manganese distannide in I4/mcm by GGA-PBE -> Mn spin moment 2.68 μB; vs measured: ordered moment 2.33 μB (for Mn, neutron diffraction)
cubic perovskite thallium manganese chloride by GGA-PBE -> Mn spin moment 4.26 μB; vs measured: TlMnCl3 (phase not stated): ordered moment 4.7 μB (for Mn, 77 K)
CuAl2-type dimanganese boride by vdW-DF2 -> Mn spin moment 1.44 μB, B spin moment 0.00 μB
tetragonal dimanganese antimonide in P4/nmm by r2SCANh -> Mn spin moment 4.49 μB; vs measured: ordered moment 2.13 μB (single crystal, for Mn, single-crystal neutron diffraction extrapolated to 0 K)